G0W0@r2SCAN predicts that BaCu2O4 (Fmmm) (start: r²SCAN) has a least direct gap by G0W0 from r2SCAN of 2.99 eV and an excess of the least direct gap over the band gap by G0W0 from r2SCAN of 0.37 eV.
G0W0@r2SCAN predicts that trigonal CCdILu (No. 164) (start: r²SCAN) has a least direct gap by G0W0 from r2SCAN of 2.13 eV and an excess of the least direct gap over the band gap by G0W0 from r2SCAN of 0.00 eV.
G0W0@r2SCAN gives NaBa2TcO6 (Fm-3m) a least direct gap by G0W0 from r2SCAN of 2.74 eV and an excess of the least direct gap over the band gap by G0W0 from r2SCAN of 0.05 eV.
Experiment gives CdSe4SnTl2 (I-42m) a band gap of 1.39 eV (optical). G0W0@r2SCAN predicts that tetragonal CdSe4SnTl2 (No. 121) (start: r²SCAN) has a least direct gap by G0W0 from r2SCAN of 1.54 eV and an excess of the least direct gap over the band gap by G0W0 from r2SCAN of 0.00 eV.
As measured, Ag2Nb4O11 (R3c) has a smallest direct gap of 3.3 eV (powder, UV-visible diffuse reflectance). G0W0@r2SCAN gives orthorhombic Ag2Nb4O11 (No. 35) a least direct gap by G0W0 from r2SCAN of 3.96 eV and an excess of the least direct gap over the band gap by G0W0 from r2SCAN of 0.79 eV.
Measurements on GaAs (F-43m) find a band gap of 1.42 eV (zincblende, 300 K, spectroscopic ellipsometry). G0W0@r2SCAN predicts that gallium(III) arsenide has a least direct gap by G0W0 from r2SCAN of 1.45 eV and an excess of the least direct gap over the band gap by G0W0 from r2SCAN of 0.00 eV.
G0W0@r2SCAN gives trigonal MoNe2S2 (No. 164) a least direct gap by G0W0 from r2SCAN of 1.93 eV.
G0W0@r2SCAN predicts that pyrochlore scandium disilicate has a least direct gap by G0W0 from r2SCAN of 6.83 eV and an excess of the least direct gap over the band gap by G0W0 from r2SCAN of 0.08 eV.
In the lab, Ta2O5 (Amm2) shows a band gap of 4.0 eV (powder, diffuse reflectance). G0W0@r2SCAN predicts that B-tantalum(V) oxide has a least direct gap by G0W0 from r2SCAN of 5.16 eV and an excess of the least direct gap over the band gap by G0W0 from r2SCAN of 0.16 eV.
G0W0@r2SCAN predicts that tetragonal CaK2SnTe4 (No. 121) (start: r²SCAN) has a least direct gap by G0W0 from r2SCAN of 2.30 eV and an excess of the least direct gap over the band gap by G0W0 from r2SCAN of 0.02 eV.
G0W0@r2SCAN predicts that rhombohedral ordered Hf0.5Zr0.5OS (No. 160) has a least direct gap by G0W0 from r2SCAN of 2.81 eV and an excess of the least direct gap over the band gap by G0W0 from r2SCAN of 0.74 eV.
G0W0@r2SCAN gives β-YDS a least direct gap by G0W0 from r2SCAN of 7.64 eV and an excess of the least direct gap over the band gap by G0W0 from r2SCAN of 0.00 eV.
G0W0@r2SCAN gives NaPF6 (Fm-3m) (start: r²SCAN) a least direct gap by G0W0 from r2SCAN of 13.48 eV and an excess of the least direct gap over the band gap by G0W0 from r2SCAN of 0.00 eV.
G0W0@r2SCAN predicts that orthorhombic AlNaP2S6 (No. 43) has a least direct gap by G0W0 from r2SCAN of 4.59 eV and an excess of the least direct gap over the band gap by G0W0 from r2SCAN of 0.06 eV.
G0W0@r2SCAN gives orthorhombic AsNaSr (No. 62) a least direct gap by G0W0 from r2SCAN of 2.10 eV and an excess of the least direct gap over the band gap by G0W0 from r2SCAN of 0.00 eV.
G0W0@r2SCAN predicts that rhombohedral rubidium hexafluorotantalate (No. 148) (start: r²SCAN) has a least direct gap by G0W0 from r2SCAN of 11.13 eV and an excess of the least direct gap over the band gap by G0W0 from r2SCAN of 0.02 eV.